First-principles data

[r2SCAN+rVV10] Cd2CP2O6Cl2·5H2O (P-1): elastic stiffness constant C45 = 0.4 GPa, elastic stiffness constant C46 = 0.3 GPa, elastic stiffness constant C56 = -0.9 GPa
[HSE06] Na4Be3O5 (C2/c): calculated lowest direct bandgap = 5.13 eV, calculated band gap including spin-orbit coupling = 5.00 eV
[r²SCAN] DyP5 (P21/m), at a temperature of 300 K: cubic anharmonic force as a percentage of the harmonic force at classical thermal displacements = 16, percentage of the inverse lifetime of heat-carrying phonons due to four-phonon collisions = 3, wave-like tunneling share of κL in percent = 1
[WC] inverse perovskite Sc3AlN: calculated energy gap = 0.0 eV
[r²SCAN] Y10NiAl3 (P63/mmc): shortest Y–Ni distance = 2.75 Å, shortest Y–Al distance = 3.07 Å
[r2SCAN+rVV10] Cs2ZrIBr5 (I4mm): electric field gradient Vzz at Cs = -1.64 ×10²¹ V/m², asymmetry parameter η of the Cs EFG tensor = 0.09, magnitude of CQ(Cs) = 0.136 MHz, highest Cs NQR frequency = 0.029 MHz, electric field gradient Vzz at Zr = 1.78 ×10²¹ V/m², asymmetry parameter η of the Zr EFG tensor = 0.00
[r²SCAN] Ti3Ru4Al (I4/mmm) (remark: metallic, and in good metals electrons carry most of the heat): bulk modulus divided by modulus of rigidity = 1.99, longitudinal sound velocity = 6.72 km s⁻¹, transverse speed of sound = 3.69 km s⁻¹, Debye velocity = 4.11 km s⁻¹, TD = 507 K, κph,min = 1.3 W m⁻¹ K⁻¹
[r2SCAN+rVV10] PtGeO4 (C2/m): convex hull distance ΔE_hull = 119 meV per atom, cohesion energy = 4.77 eV/atom, density ρ = 8.21 g/cm³, formation energy per atom including spin-orbit coupling = -1.181 eV/atom
[r2SCAN+rVV10 with HSE06 band edges] MgSc2S4(110)/Mg3Nb6O11(11-20) interface: valence band lineup (MgSc2S4 measured from Mg3Nb6O11) = -2.20 eV, conduction band lineup (MgSc2S4 measured from Mg3Nb6O11) = -0.78 eV
[r²SCAN] amorphous SiO2/largely crystalline HfO2 with an oxide layer of 75% Ag and 25% B (remark: a learned potential made the glass): shift in threshold voltage = -0.777 V, additional thickness = 1.978 Å, energy difference ΔE per cation relative to the parent oxide crystal = -0.004 eV
[r²SCAN] Pu2Mo3Si4 (P21/c): electron occupation of the 3p subshell per silicon atom = 2.5, occupied Si 3p band center relative to the Fermi level = -3.39 eV
[HSE12] Mn2CoGe (P4/mmm), -3% biaxial strain in the (001) plane (remark: doubtful: it relaxed to a cell whose proportions differ from the given one's by over 8%): total magnetic moment per atom = 2.6 μB per atom; vs measured: unstrained Mn2CoGe (F-43m): saturation moment per atom 0.7475 μB (polycrystal, 5 K, SQUID)
[r²SCAN] Cu2InBS4 (I-4), at a temperature of 600 K: phonon thermal conductivity in the a direction inside one 100 nm grain = 1.5 W m⁻¹ K⁻¹, lattice thermal conductivity κL of an individual 100 nm crystallite along the b axis = 1.5 W m⁻¹ K⁻¹, lattice contribution to the thermal conductivity along c within one grain of size 100 nm = 1.4 W m⁻¹ K⁻¹
[r2SCAN+rVV10] InSiTe3 (C2/m): elastic stiffness constant C11 = 81.2 GPa, elastic stiffness constant C12 = 24.3 GPa, elastic stiffness constant C13 = 7.3 GPa, elastic stiffness constant C22 = 80.8 GPa, elastic stiffness constant C23 = 7.5 GPa, elastic stiffness constant C33 = 29.7 GPa
[r2SCAN+rVV10] Cr2TaS6 (C2/m): DOS at EF with SOC = 0.30 per eV per atom, atomization energy per atom with SOC = 4.70 eV/atom
[r2SCAN with HSE06's shift] glassy SiO2-GeO2 (molar ratio 69:31) (remark: a learned potential made the glass): calculated Eg (Tauc) = 5.970 eV, index of refraction at 633 nm = 1.502
[r²SCAN] Bi2ZnF11 (Ibam): electron occupation of the 2p subshell per fluorine atom = 5.6, occupied F 2p band center relative to the Fermi level = -3.48 eV
[r2SCAN with HSE06 band edges] Ba3HfF10 (Cmcm), K_{Ba} defect, Wyckoff 4c, x = 0, y = 0.11, z = 0.25, in the chemical potential limit that most favors the defect (remark: further charges may be stable): E_form (EF at midgap) = -1.65 eV
[r²SCAN] LaCo2Al9 (P6/mmm): (ρλ)_max (worst transport axis) = 47.4 ×10⁻¹⁶ Ω m²
[r2SCAN+U] Li4V2(HPO4)3(PO4) (P1): average atomic basin volume of lithium from Bader analysis = 3.1 Å3, average atomic basin volume of vanadium from Bader analysis = 9.1 Å3, average atomic basin volume of hydrogen from Bader analysis = 1.8 Å3, average atomic basin volume of phosphorus from Bader analysis = 2.8 Å3, average atomic basin volume of oxygen from Bader analysis = 15.4 Å3
[r²SCAN] La3Rh4P4 (Immm): reflectivity at 450 nm = 44 %, reflectivity at 550 nm = 44 %, reflectivity at 633 nm = 49 %, reflectivity at 650 nm = 48 %
[r²SCAN] Fe7Rh (P-6m2): crystal elongation from the Wulff construction = 1.02, equilibrium crystal shape (ECS) flatness = 1, Wulff-averaged surface energy = 1.93 J m-2, nanoparticle formation energy (size 5 nm) = 0.285 eV/atom, particle sphericity from the Wulff construction = 0.96, {0001} Wulff area fraction = 0.3 %
[HSE06+BSE] Mg2C3 (Pnnm): binding energy of the lowest zero-momentum exciton = 0.662 eV, optical gap (lowest bright exciton) = 3.062 eV, refractive index at λ = 589 nm from the Bethe–Salpeter equation = 2.540
[r²SCAN] Gd2W3O12 (C2/c), at a temperature of 600 K: κph = 1.3 W m⁻¹ K⁻¹, phonon thermal conductivity of the isotopically pure crystal = 1.3 W m⁻¹ K⁻¹, polycrystalline lattice thermal conductivity (100 nm grain size) = 1.2 W m⁻¹ K⁻¹, thermal diffusivity α (lattice only) = 0.48 mm²/s, constant-volume heat capacity = 2.72 MJ/(m³ K), heat-capacity-weighted anharmonic linewidth (% of frequency) = 5.7